Q: What does r2SCAN+rVV10 give for Tl3CeAc2Te6 (C2/m)?
A: The magnetisation is 0.025 T.

Task: estimate the r2SCAN result for Fe2 Zn11 (#217).
Answer: magnetisation 0.24 T and spin polarisation at Fermi level -73 %

Task: estimate the r2SCAN result for Gd1 N5 Si3 (#19).
Answer: magnetisation 0.79 T

Task: estimate the r2SCAN+U result for InPuBr4 (C2/c).
Answer: magnetisation 0.26 T

Task: estimate the r2SCAN result for Fe1 Ir1 Si1 (#62).
Answer: magnetisation 0.85 T and spin polarisation at Fermi level -55 %

Q: What does r2SCAN+U+rVV10 give for F6 Hg3 Mn1 S2 (#164)?
A: The magnetisation is 0.16 T.

Q: What does r2SCAN give for Y2 Zn6 Zr1 (#191)?
A: The magnetisation is 0.046 T and the spin polarisation at Fermi level is -15 %.

Task: estimate the r2SCAN result for Cu2 In1 La1 (#51).
Answer: magnetisation 0.021 T and spin polarisation at Fermi level -1 %

Q: What does r2SCAN+U give for rhombohedral copper(I) ferrite?
A: The magnetisation is 0.00 T and the lead of parallel spins over the best other order is -10 meV per magnetic atom.
In the lab, it shows a saturation moment per atom of 1.25 μB (delafossite, rhombohedral, powder, in a saturating field, 8 K, pulsed-field magnetization).

Task: estimate the r2SCAN result for Al6 Ba5 (#187).
Answer: magnetisation 0.029 T and spin polarisation at Fermi level -14 %

Task: estimate the r2SCAN+rVV10 result for Cl6 Ir1 Li1 Rb1 (#149).
Answer: magnetisation 0.047 T

Task: estimate the r2SCAN+U result for Ba2 Nb1 O6 U1 (#12).
Answer: magnetisation 0.22 T and spin polarisation at Fermi level 100 %

Q: What does r2SCAN+rVV10 give for Fe(C3H6O)2(SCN)2 (#2)?
A: The magnetisation is 0.16 T.

Q: What does r2SCAN give for HfNi6Al (P4/mmm)?
A: The magnetisation is 0.069 T and the spin polarisation at Fermi level is -77 %.

Q: What does r2SCAN give for Nb4 Sn2 V1 (#166)?
A: The magnetisation is 0.12 T and the spin polarisation at Fermi level is 38 %.

Q: What does r2SCAN give for Co6Pt12Cu (R-3)?
A: The magnetisation is 0.72 T and the spin polarisation at Fermi level is -32 %.